compound, space group, system, method, result, measured
ordered In0.5Al0.5P, "R3m, no. 160", "(11-20) biaxial strain, ε = +2%", r2SCAN, lowest zone-center optical phonon frequency (negative if imaginary) 50.72 1/cm; mean clamped-ion dielectric constant 8.467; static refractive index n(0) averaged over directions 2.910, "In0.5Al0.5P (alloy, F-43m): refractive index = 2.9251 (film, at 1735.21 nm, spectroscopic ellipsometry at 1.735 µm)"
LaLu2NO2, "P-3m1, no. 164", -, MACE-MPA-0 (machine-learned potential), lowest zone-center optical phonon frequency (negative if imaginary) 88.62 1/cm, -